composition, source, unit cell volume
"CoV2O4 (Fd-3m, 56 atoms per cell, powder XRD)", lab-measured, "589.3 Å³, or 10.52 Å³ per atom"
"FeGe2 (I4/mcm, Z = 4, 295 K)", lab-measured, "173 Å³, or 14.41 Å³ per atom"
"Zn2GeO4 (R-3, hexagonal axes, 126 atoms per cell, diffraction)", lab-measured, "1690 Å³, or 13.41 Å³ per atom"
"SrGa4 (I4/mmm, Z = 2, diffraction)", lab-measured, "211.9 Å³, or 21.19 Å³ per atom"